Computed values

Compound  Symmetry  System  Theory  Remark  Result  observed
Th₂Te  I4/mmm, #139  -  r²SCAN+rVV10  -  total magnetic moment per atom 0.00 μ_B/atom  -
InGa₂AlP₄  P-4m2, #115  -  GFN1-xTB (tight binding)  -  cell volume per atom 22.9 Å3/atom  -
rock-salt TiN  -  at a pressure of 5 GPa  MEAM (force field)  -  cell volume per atom 9.5 Å3/atom  TiN (Fm-3m) at ambient pressure: volume = 9.49 Å³/atom (diffraction)
ZnBeS₂  P3m1, #156  -  r²SCAN  -  cell volume per atom 17.0 Å3/atom  -
Pr₂NiCrO₆  P2₁/c, #14  -  r²SCAN+U  4f moments left out  site magnetic moment (max.) 1.76 μB; saturation magnetization 0.40 T; energy by which FM order is favored over the best competing order 12 meV per magnetic atom  -
B₂AsSb  R3m, #160  (11-20) biaxial strain, ε = +3%  GGA-PBEsol  -  strain perpendicular to the (11-20) plane -0.877 %  -
LaSmSb  I4/mmm, #139  -  r²SCAN  -  D_calc 7.11 g/cm3; decomposition energy ΔE_d (compound minus competing phases) -9 meV atom⁻¹; DOS at the Fermi level 0.86 per eV per atom  -
Ni3RhAs2  P4mm  -  r²SCAN  -  D_calc 9.24 g/cm3; decomposition energy ΔE_d (compound minus competing phases) 56 meV atom⁻¹; cohesion energy 4.47 eV per atom; DOS at the Fermi level 0.75 per eV per atom  -
PbTiO₃  Cmcm, #63  -  r²SCAN+rVV10  without LO-TO splitting  highest phonon wavenumber at q = 0 (without LO–TO splitting) 721 cm-1  PbTiO3 (tetragonal, P4mm): highest zone-centre phonon = 794 cm⁻¹ (single crystal, A1(LO3) mode, Raman)
LaIrPH  P4/nmm, #129  -  r²SCAN  -  D_calc 9.17 g/cm3; cohesion energy 5.25 eV per atom; DOS at the Fermi level 0.20 per eV per atom  -
scheelite SrWO₄  -  -  r²SCAN+rVV10  -  orientationally averaged effective hole mass (harmonic average) 2.451 m0  -
LuCuSi  P63/mmc  -  r²SCAN  -  maximum zone-center phonon frequency without the nonanalytic correction 354 cm-1; minimum optical vibrational frequency -30 cm-1  -
Ba₂RhBi₂  Imm2, #44  -  r²SCAN  -  E_form -0.73 eV per atom  -
FeO  I-4m2, #119  double counting: following, kelvin: 600  PBEsol+DMFT at 600 K  -  relative spectral weight of the magnetic ions at the poorer edge of that gap 0.0 %  -
B1 NaBr  -  -  HSE06@PBE  -  calculated min. direct gap 5.341 eV  band gap = 7.5 eV (NaCl structure)
Cs2Ag3F6  C2/m  -  r²SCAN+rVV10  -  E_form -1.90 eV per atom  -
AlP  Aem2, #39  -  HSE  -  E_form -0.65 eV per atom  AlP (cubic, F-43m): formation enthalpy = -0.8519 eV/atom (298 K)
GeC  R-3m  +2.4% uniaxial strain along [0001]  RPBE  -  cell volume per atom 13.1 Å3/atom  -
Na₂O  Fm-3m, #225  at a pressure of 5 GPa  PBE+D3  -  cell volume per atom 12.8 Å3/atom  Na2O (Fm-3m) at ambient pressure: volume = 14.25 Å³/atom (diffraction)
InGaN₂  P3m1, #156  (0001) biaxial strain, ε = -3%  LDA  -  calculated min. direct gap 0.427 eV  In0.5Ga0.5N (alloy, wurtzite, P63mc): band gap = 1.75 eV (film, 295 K, optical absorption)
BaFe₂O₄  C2, #5  -  r²SCAN+U  -  cell volume per atom 16.3 Å3/atom  BaFe2O4 (Cmc21): volume = 15.47 Å³/atom (diffraction)
NiMnCr₂O₆  R3, #146  -  GGA-PBE  -  D_calc 5.39 g/cm3; decomposition energy ΔE_d (compound minus competing phases) 23 meV atom⁻¹; cohesion energy 5.20 eV per atom  -
Na₂AuBi  Cmcm, #63  -  r²SCAN, quasi-harmonic to first order  -  average linear CTE at 300 K (r2SCAN) 33.2 10⁻⁶/K; r2SCAN Grüneisen parameter γ at 300 K 1.64  -
Rb₂Te  Fm-3m, #225  fixed K₂Te cell  GGA-PBEsol  -  lowest optical phonon frequency at Γ (imaginary shown as negative) 86.20 cm-1; average high-frequency dielectric constant 3.625; directionally averaged long-wavelength refractive index 1.904; Δn (n_e − n_o) 0.000  -